Computed values

With r2SCAN+rVV10, we obtain for monoclinic Y4GeTe2S (space group P2/m) a formation energy of -1.71 eV per atom.
With HSE06, we obtain for orthorhombic Rb2AgBr3 (space group Pnma) a computed least direct gap of 4.02 eV and a computed band gap with spin-orbit coupling of 3.95 eV.
Calculations on rhombohedral Ca2BN2 (space group R-3m) with PBEsol yield a density of 1.94 g/cm³, an energy above competing phases of 85 meV/atom and a states at Fermi level of 0.18 per eV per atom.
With r2SCAN+rVV10, we obtain for the (10-12) hexagonal BaAgSb surface (space group P6_3/mmc) (AgSb-terminated, with 2 Ba beneath) a surface energy of 0.75 J/m².
Calculations on rhombohedral Bi2MgZrO6 (space group R3) with r2SCAN yield a rms displacement at 298 K (Bi, c) of 0.083 Å, a rms displacement at 298 K (Bi, perpendicular to c) of 0.095 Å, a rms displacement at 298 K (Mg, c) of 0.087 Å, a rms displacement at 298 K (Mg, perpendicular to c) of 0.083 Å, a rms displacement at 298 K (Zr, c) of 0.079 Å and a rms displacement at 298 K (Zr, perpendicular to c) of 0.079 Å.
Calculations on orthorhombic SrFeN3 (space group Cmcm) with r2SCAN yield a hole mass (along c) of 1.4 m_e, a hole mass (along a) of 1.8 m_e and a hole mass (along b) of 5.4 m_e.
With PET-OMat-S (machine-learned potential), we obtain for tetragonal BaPtZnGa2 (space group I-4m2) (remark: without LO-TO splitting) a highest zone-center phonon frequency of 185 cm⁻¹.
Calculations on tetragonal Sc4Pt5Cu (space group P4/mmm) with r2SCAN (remark: metallic, and in good metals electrons carry most of the heat) yield a bulk over shear modulus of 2.86, a longitudinal sound speed of 4.40 km/s, a transverse sound speed of 2.15 km/s, a mean sound speed of 2.42 km/s, a Debye temperature of 281 K and a minimum lattice thermal conductivity of 0.74 W/(m K).
With r2SCAN+U, we obtain for monoclinic Ag2CuF6 (space group P2_1/c) an energy above hull of 18 meV/atom and a density of 5.29 g/cm³.
Calculations on LaIr2Zn2B (space group P4/mmm) with r2SCAN yield an electrons per atom (filled shells, Zn 3d) of 9.9, a band centre from the Fermi level (filled shells, Zn 3d) of -7.38 eV, an electrons per atom (filled shells, B 2p) of 2.5 and a band centre from the Fermi level (filled shells, B 2p) of -4.62 eV.
Calculations on rhombohedral Mg2ZrTiO6 (space group R3) (superlattice, 1/1 stacking) with PBEsol (remark: doubtful) yield a mean electron effective mass of 2.29 electron masses.
Calculations on monoclinic BaRh2Si2 (space group P2_1/c) with r2SCAN yield a bulk modulus of 111 GPa.
Calculations on cubic Rb2KRhH6 (space group Fm-3m) with r2SCAN yield a bulk modulus of 26 GPa.
Calculations on tetragonal Ta2RuPtSn2 (space group I-42d) with r2SCAN yield a shear modulus of 75.8 GPa, a Young's modulus of 200 GPa, a Poisson ratio of 0.32, a density of 12.5 g/cm³, a hydrostatic bulk modulus of 183 GPa and a universal anisotropy index of 0.03.
Measurements on CaGe2O5 (P-1) at ambient pressure find a volume of 11.35 Å³/atom (diffraction). Calculations on triclinic CaGe2O5 (at 6 GPa) with r2SCAN yield a volume of 10.9 Å³ per atom.
Calculations on tetragonal titanium(II) telluride (space group I4_1md) with r2SCAN yield a states at Fermi level with spin-orbit coupling of 0.15 per eV per atom.
With HSE06, we obtain for the (01-12) rhombohedral SrB2S4 surface (space group R-3) (S-terminated, with SrB beneath, from the bulk band edges) a surface ionization energy of 7.18 eV.
In experiments on B2O3 (phase not stated), the band gap is 9.0 eV. Calculations on orthorhombic boric oxide (space group P2_12_12_1) with HSE06+D3 yield a computed band gap of 8.17 eV.
Calculations on an Ir dopant on a Nb site (IrNb) in monoclinic Ba2LaNbO6 (space group C2/m) (site fraction 1/4) with HSE06 yield a lattice constant a of 10.46 Å, a lattice constant b of 6.072 Å, a lattice constant c of 6.133 Å, a mean distance from the doped site to its 6 nearest neighbours of 1.968 Å and a change in volume per atom of -0.673 %.
Calculations on AgCd2(BO3)2 (space group P-1) with r2SCAN yield a nearest neighbours (B–O) of 1.36 Å, a nearest neighbours (Ag–O) of 2.14 Å and a nearest neighbours (Cd–O) of 2.20 Å.
Calculations on trigonal Y6Ge3S14 (space group P3) with r2SCAN with spin–orbit coupling (remark: The undoped crystal's own electrons and holes change the coefficient by 10 μV/K or more up to 10¹⁸ per cm³ at 900 K, and the second set's often at heavier doping and lower temperature too. Those values hang on the gap, and on giving electrons and holes the same relaxation time. r2SCAN usually makes a gap too narrow. HSE06 gives these bands a gap of 1.98 eV; The holes are so heavy that they may hop rather than move in bands, which the calculation assumes) yield a undoped Seebeck coefficient (a, 900 K) of -146 μV/K and a undoped Seebeck coefficient (c, 900 K) of -895 μV/K.
With r2SCAN+rVV10, we obtain for Cs3CeHo2Te6 (space group C2/m) a formation energy of -1.66 eV per atom.
In the lab, TaB2 (P6/mmm) shows a = 3.087, c = 3.247 Å (AlB2-type hexagonal, ceramic, X-ray diffraction) and a density of 12.6 g/cm³ (298 K). With r2SCAN, we obtain for hexagonal tantalum diboride a lattice constant a of 3.091 Å, a lattice constant c of 3.316 Å, a density of 12.26 g/cm³, a mean distance to the nearest neighbour of 2.002 Å and a mean distance from Ta to its 12 nearest neighbours of 2.436 Å.
Calculations on rhombohedral Mg2Ir3Sn2 (space group R-3m) with r2SCAN yield a states at the Fermi level per eV per atom of its element (Ir 5d) of 0.56, a states at the Fermi level per eV per atom of its element (Sn 5s) of 0.053 and a states at the Fermi level per eV per atom of its element (Sn 5p) of 0.41.